compound & space group & system & method & remark & result & observed \\
\hline
InTi$_{2}$N MAX phase & - & - & r2SCAN with the coupling to phonons & - & Sommerfeld coefficient γ in r2SCAN 7.31 mJ/(mol K²) & - \\
ordered Ga$_{0.25}$Al$_{0.75}$As & P3m1, trigonal & - & PBEsol & without LO-TO splitting & highest zone-center phonon frequency 373 cm⁻¹ & - \\
CoFeO$_{4}$ & P2/m, monoclinic & two-dimensional structure, 1-layer-thick film & PBE+D3(BJ) & - & cleavage energy 0.28 J/m² & - \\
Ba$_{3}$SiO$_{4}$Te & P3m1, trigonal & - & PBE & - & density 4.80 g/cm³; energy above competing phases 124 meV/atom; cohesive energy 5.39 eV/atom & - \\
SnZnNiY$_{6}$ & Immm, orthorhombic & - & r²SCAN & - & volume 26.7 Å³ per atom & - \\
rock-salt tantalum(IV) carbide & - & under 8 GPa & revTPSS & - & volume 10.8 Å³ per atom & TaC (Fm-3m) at ambient pressure: volume = 11.04 Å³/atom (diffraction) \\
RuFeNb$_{2}$Sb$_{2}$ & P$\bar{4}$m2, tetragonal & - & LDA & - & energy of mixing from NbFeSb and NbRuSb in the F-43m structure 16.14 meV/atom & - \\
Pb$_{2}$Cs$_{2}$Br$_{5}$I & Cmmm, orthorhombic & - & LDA & - & hole mass (harmonic mean over directions) 0.127 m_e & - \\
PdAgRb$_{2}$Cl$_{5}$ & P4/mmm, tetragonal & - & HSE06 & - & net magnetic moment 0.00 μB per atom & - \\
LiSbO$_{2}$ & C2/c, monoclinic & - & r²SCAN & without LO-TO splitting & highest zone-center phonon frequency 650 cm⁻¹ & - \\
NbMnBa$_{3}$O$_{7}$ & I4mm, tetragonal & - & r2SCAN+U & the magnetic order is undecided & net magnetic moment 0.32 μB per atom & - \\
Ir2ZnB2 & I4/mmm & - & r²SCAN & - & density 14.10 g/cm³; energy above competing phases -82 meV/atom; cohesive energy 5.97 eV/atom; states at Fermi level 0.133 per eV per atom & - \\
Si$_{4}$O$_{13}$P$_{2}$ & P$\bar{1}$, triclinic & - & r²SCAN & - & electronic permittivity 2.25; lowest optical vibration 73 cm⁻¹; highest vibration at Γ, with the longitudinal shift 1296 cm⁻¹; polar coupling factor 1/ε∞ − 1/ε0 0.243 & - \\
NiAs-type CuSn & - & under 2 GPa & r²SCAN & - & resistivity times mean free path, ρλ (in the basal plane) 8.531 10⁻¹⁶ Ω m²; resistivity times mean free path, ρλ (along c) 10.19 10⁻¹⁶ Ω m² & - \\
Li6CuSi2 & R-3m & - & r²SCAN & - & volume 16.0 Å³ per atom & - \\
TlRb$_{2}$AsI$_{6}$ & Fm$\bar{3}$m, cubic & - & r²SCAN & - & density 4.41 g/cm³; cohesive energy 2.29 eV/atom & - \\
tetragonal lanthanum carbide & - & under 12 GPa & r²SCAN & - & lowest optical phonon at the zone centre (negative if imaginary) 334.8 cm⁻¹ & - \\
cubic boron monoarsenide & - & - & PBEsol & - & bulk modulus 141 GPa & bulk modulus = 148 GPa (cubic) \\
TlNp2O6 & P4/nmm & - & r²SCAN & - & density 8.24 g/cm³; cohesive energy 5.85 eV/atom & - \\
Co$_{8}$WTa$_{2}$Ti & P3m1, trigonal & - & MACE-MPA-0 (machine-learned potential) & - & volume 12.5 Å³ per atom & - \\
Be$_{2}$BC & P$\bar{3}$m1, trigonal & - & r²SCAN & - & volume 6.6 Å³ per atom & - \\
Lu$_{2}$TeI$_{2}$ & P$\bar{3}$m1, trigonal & - & r2SCAN+rVV10 & - & volume 32.1 Å³ per atom & - \\
NbEuLi$_{4}$N$_{4}$ & P2/m, monoclinic & - & r²SCAN & - & largest atomic moment 6.05 μB; magnetisation 0.00 T; lead of parallel spins over the best other order -1 meV per magnetic atom & - \\
GeSi & P-3m1 & temperature: 300 & Boltzmann equation in PET-MAD, on a structure that the potential relaxed and DFT didn't & - & share of the lattice thermal conductivity that is tunnelling between modes at 300 K by the Boltzmann equation in a learned potential 1 %; share of the heat-carrying phonons' scattering that is by four-phonon collisions at 300 K by the Boltzmann equation in a learned potential 7 %; free path beyond which half of the heat is carried at 300 K by the Boltzmann equation in a learned potential 118.8 nm & - \\